K2NiF4-type calcium orthosilicate [I4/mmm, tetragonal] by GW (G0W0@r²SCAN) -> theoretical least direct gap 8.28 eV, quasiparticle weight at valence top 0.80, quasiparticle weight at conduction bottom 0.85
NiSO4·H2O [C2/c] by r²SCAN+U -> bulk modulus 68 GPa; vs experiment: bulk modulus = 63.4 GPa (single crystal, single-crystal XRD in a diamond-anvil cell to 2.3 GPa)